Calculated properties

With r2SCAN meta-GGA, we obtain for a rhombohedral ZnMnO3(11-26) slab (R3c) (remark: may be polar) a surface energy γ of 1.6 J/m^2.

Calculations on Ba3MgMo2O9 (C2) with r2SCAN+U yield an electron band mass of 1.80 m_0.

With HSE06 hybrid DFT, we obtain for metallic silver (+1% uniaxial strain along [110]) a theoretical E_gap of 0.0 eV. Experimentally, unstrained Ag (Fm-3m) has a band gap of 0 eV (a metal, no gap).

Calculations on AgIn(SeO3)2 (Pnma) with HSE06 hybrid DFT yield a theoretical minimum direct band gap of 4.70 eV and a theoretical Eg^SOC of 4.62 eV.

With r2SCAN meta-GGA, we obtain for VCr7 (I4/mmm) (remark: metallic, and in good metals electrons carry most of the heat) a bulk-to-shear modulus ratio of 1.14, a vl of 6.16 km s⁻¹, a vt of 3.92 km s⁻¹, a Debye velocity of 4.31 km s⁻¹, a ΘD of 546 K and a minimum lattice thermal conductivity κ_min of 1.4 W/(m·K).

Calculations on Ir2NbGa (I4/mmm) with r2SCAN meta-GGA yield a volume per atom of 15 Å³ per atom.

With r2SCAN meta-GGA, we obtain for tetragonal Ti4ON (I4_1md) an unscreened intraband plasma energy of 3.80 eV, a minimum Drude plasma frequency over polarization directions of 3.02 eV, an energy of the lowest plasmon mode of 7.47 eV, a solar absorptance αs (opaque) of 45 %, a fraction of daylight transmitted by a 10-nm-thick film of 23 % and a spectral width of the hyperbolic regime of 0.00 eV.

Calculations on cubic CaMnF6 (Fm-3m) with HSE06 hybrid DFT yield a theoretical E_gap of 5.5 eV.

Calculations on a monoclinic Ge2Si(100) slab (P2/m) (10.3 Å film, hydrogen-capped) with DFT (PBEsol) yield a surface IP of 4.6 eV.

With r2SCAN+SOC, we obtain for holes in trigonal AlGeTe3 (P-31m) (remark: The undoped crystal's own electrons and holes change the coefficient by 10 μV/K or more up to 10¹⁸ per cm³ at 900 K, and the second set's often at heavier doping and lower temperature too. Those values hang on the gap, and on giving electrons and holes the same relaxation time. r2SCAN usually makes a gap too narrow. HSE06 gives these bands a gap of 1.39 eV) a S (300 K, doping 1e+18 cm⁻³) of 421 μV/K, a S (300 K, doping 1e+19 cm⁻³) of 235 μV/K, a S (300 K, doping 1e+20 cm⁻³) of 116 μV/K and a S (300 K, doping 1e+21 cm⁻³) of 77 μV/K.

Calculations on monoclinic Sr2BiPdO6 (P2_1/c) with r2SCAN meta-GGA (remark: metallic, and in good metals electrons carry most of the heat) yield a bulk-to-shear modulus ratio of 2.37, a vl of 5.56 km s⁻¹, a vt of 2.89 km s⁻¹, a Debye velocity of 3.23 km s⁻¹, a ΘD of 402 K and a minimum lattice thermal conductivity κ_min of 1.1 W/(m·K).

With r2SCAN+U+rVV10, we obtain for orthorhombic Cs3CoBr5 (Pnma) a ΔEf of -1.6 eV atom⁻¹.

With r2SCAN meta-GGA, we obtain for orthorhombic Sc3ZrN4 (Cmmm) a plasma energy ħω_p of 5.1 eV, an rms electron speed at EF of 0.87 ×10⁶ m/s, a total DOS at the Fermi level (both spins) of 0.15 per eV per atom, an electron-phonon interaction constant λel-ph of 0.28, a transport EPC parameter of 0.35 and a phonon energy at 50% of the integrated transport EPC strength λtr of 57 meV.

With r2SCAN+rVV10, we obtain for tetragonal MgSnBi2 (I-42d) a N(EF) with SOC of 0.03 per eV per atom.

With HSE06+SOC, we obtain for the junction between GaAs and Ga0.375In0.625P (substrate: GaAs(110)) a conduction band offset ΔEc (positive if lower in GaAs) of 0.070 eV, a valence band offset ΔEv (positive if lower in Ga0.375In0.625P) of 0.386 eV, a theoretical Eg(GaAs) of 1.304 eV and a theoretical Eg(In0.625Ga0.375P) of 1.761 eV.

Calculations on monoclinic C4H6CoO6 (P2_1/c) with HSE06 hybrid DFT yield a theoretical E_gap of 4.8 eV.

Calculations on tetragonal Sr2PdLiN (P4/mmm) with HSE06 hybrid DFT yield a softest optical mode frequency at q = 0 (negative if unstable) of 53.26 cm^-1.

Calculations on ZnGeSe2 (P3m1) with r2SCAN+rVV10 shifted to the HSE06 gap yield a theoretical absorption onset energy minus bandgap of 0.25 eV, a direct absorption edge (α = 10 μm⁻¹) of 2.13 eV, an α_direct at λ = 589 nm of 7.2 per μm and an ideal PCE at 0.5 μm absorber thickness (direct transitions only) of 20.8 %.

Calculations on orthorhombic Zr5Rh2In4 (Pbam) with r2SCAN meta-GGA yield an electric field gradient Vzz at Rh of 11.5 ×10²¹ V/m² and an electric field gradient asymmetry η at the rhodium nucleus of 0.32.

Calculations on electron transport in trigonal AgMgRhF6 (P-31c) with HSE06+SOC (remark: The electrons are so heavy that they may hop rather than move in bands, which the calculation assumes) yield a S (300 K, doping 1e+18 cm⁻³) of -784 μV/K, a S (300 K, doping 1e+19 cm⁻³) of -586 μV/K, a S (300 K, doping 1e+20 cm⁻³) of -387 μV/K and a S (300 K, doping 1e+21 cm⁻³) of -189 μV/K.

With r2SCAN+rVV10, we obtain for trigonal Rb3I2Cl (P-3m1) an electron DOS effective mass of 0.37 m_0, an effective density of states in the conduction band at 300 K of 5.7e+18 cm^-3, a ΔE to next CB of 1.30 eV, a hole effective mass mh* of 3.2 m_0, a density of states effective mass of holes of 4.9 m_0 and a Nv at 300 K of 2.8e+20 cm^-3.

With HSE06 hybrid DFT, we obtain for tetragonal CuHgO2 (I4_1/a) a theoretical minimum direct band gap of 2.06 eV.

Calculations on In0.0625Ga0.9375N/In0.1875Al0.8125N on ZnO(0001) with HSE06+SOC yield a conduction band offset ΔEc (positive if lower in In0.0625Ga0.9375N) of 0.545 eV, a theoretical Eg(In0.0625Ga0.9375N) of 2.900 eV and a theoretical Eg(In0.1875Al0.8125N) of 3.665 eV.

Calculations on tetragonal AgAlSnSe4 (I-4) with r2SCAN and r2SCAN+rVV10 yield a static relative permittivity of 10.

With r2SCAN meta-GGA, we obtain for hexagonal YGaO3 (P63cm) (remark: signs depend on the cell's orientation) an electro-optic coefficient r33 of -0.61 pm/V, an electro-optic coefficient r51 of 0.37 pm/V and an electro-optic coefficient r13 of 0.23 pm/V.

Calculations on AlB2-type hafnium diboride (P6/mmm) with revPBE+D3 yield a modulus of elasticity in shear (isotropic) of 263 GPa, a Young's modulus of a randomly oriented polycrystal of 592 GPa, a ν (polycrystalline) of 0.124, a C11 of 637 GPa, a C12 of 61.1 GPa and a C13 of 127 GPa. In experiments on it, the shear modulus is 228 GPa, the Young's modulus is 500 GPa (298 K) and the Poisson's ratio is 0.12 (298 K).

Calculations on Tl2AgSrCl5 (Cmc21) with r2SCAN+rVV10 yield a ΔEf of -1.6 eV atom⁻¹.

Calculations on hexagonal Zr(0001) grown on rhombohedral MgAl2Se4(0001) with r2SCAN+rVV10 (remark: this method failed a lab check: work of separation) yield a W_sep of 0.70 J/m^2.

Calculations on monoclinic ZnNbO3F (C2/m) (at 600 K) with r2SCAN meta-GGA yield a lattice contribution to the thermal conductivity of 2.8 W/(m·K), an isotopically pure lattice thermal conductivity of 2.8 W/(m·K), a κ_lat (grain size 100 nm) of 2.4 W/(m·K), a thermal diffusivity of the lattice of 0.96 mm²/s, a volumetric heat capacity at constant volume of 2.87 MJ/(m³ K) and a heat-capacity-weighted mean anharmonic linewidth relative to frequency (%) of 6.5.

With r2SCAN meta-GGA, we obtain for monoclinic CaCoSi2 (P2_1/m) a shear modulus G of 68.8 GPa, a Young's modulus of 171 GPa, a Poisson's ratio of 0.24, a mass per unit volume of 3.93 g/cm³, a B of 111 GPa and a universal elastic anisotropy (AU) of 0.54.

Calculations on orthorhombic ZnBeSe2 (Pca2_1) with r2SCAN meta-GGA yield a bulk elastic modulus of 71 GPa.

Calculations on amorphous AsPSe (atomic ratio As:P:Se = 16:5:79) with r2SCAN meta-GGA (remark: a learned potential made the glass) yield a total dielectric constant (electronic + ionic) of 9.885.